Computed values

Crystal	Space group	Case	Method	V/N [Å³/atom]	experiment
cubic BN	-	-	PBEsol	5.9	volume = 5.91 Å³/atom (diffraction)
Ra2ZnF6	Fm-3m	-	r²SCAN	16.0	-
Ag1 F6 K1 Zn2	P4/mmm, no. 123	-	r²SCAN	12.9	-
C7 Mo2 Nb6	P4_332, no. 212	-	r²SCAN	11.8	-
SiI2	P21/m	-	r2SCAN+rVV10	39.0	-
Y2Pd6B	Fm-3m	-	PBEsol	15.8	-
LaZr2S4	P2/m	-	r²SCAN	22.9	-
Al1 Cu1 S1 Se1	I2_12_12_1, no. 24	-	r²SCAN	19.9	-
Mo1 Re1 Rh2	P4/mmm, no. 123	-	r²SCAN	14.3	-
hcp Mg	P6_3/mmc, no. 194	-	EAM (force field)	23.1	volume = 23.24 Å³/atom (diffraction)
monoclinic BaBiO3	C2/m, no. 12	-	r2SCANh	16.4	volume = 16.42 Å³/atom (diffraction)
F5 V2	C2/c, no. 15	-	r2SCAN+U+rVV10	11.9	-
ordered In0.25Ga0.25Al0.5P	P-42m, no. 111	-	PET-OMAD-S (machine-learned potential)	21.5	-
mixed-valence perovskite CsAuI3	-	-	HSE06	44.6	volume = 41.49 Å³/atom (297 K, diffraction)
AuLi	P63/mmc	-	RPBE	19.1	-
Ba2 Br1 P1	R-3m, no. 166	-	r2SCAN+rVV10	36.8	-
Ca1 O1	-	uniaxial strain ∥ [111]: -1.6%	PBEsol	13.5	unstrained Ca1 O1 (Fm-3m): volume = 13.92 Å³/atom (300 K, diffraction)
ordered Ga0.5Al0.5N	P3m1, no. 156	+1% equibiaxial strain in (11-20)	PBEsol	11.1	-
Sm3Y2Pd2Sb	I-42m	-	r²SCAN	26.5	-
Hf1 Ni2 Si2	I4/mmm, no. 139	-	LDA	12.9	-
bcc Ta	-	-	PBE	18.3	volume = 18.01 Å³/atom (diffraction)
Al1 Si1 Te3	R-3, no. 148	-	r2SCAN+rVV10	29.0	-
CsNbW2O9	Cmm2	-	HSE06	14.5	-
Mo3 Nb3 Si1 Sn1	R3, no. 146	-	r2SCAN+rVV10	16.4	-
zincblende BeS	F-43m, no. 216	P = 9 GPa	PET-OMAD-S+D3(BJ) (machine-learned potential)	12.7	-
Na1 Pt4 Tm1	F-43m, no. 216	-	r²SCAN	17.8	-
H2 Mg1 O5 P2	I4_1, no. 80	-	PBE	31.9	-
Ca1 Mg4 Rh6 Sb6	Im-3m, no. 229	-	r²SCAN	20.0	-
As1 Ca1 Cs1	P4/nmm, no. 129	-	PBE	37.8	-
B4 Mo1 U1	P6/mmm, no. 191	-	r²SCAN	9.8	-
MoV2	Fd-3m	-	PBEsol	13.9	-
cubic CaHfF6	-	-	HSE06	19.4	-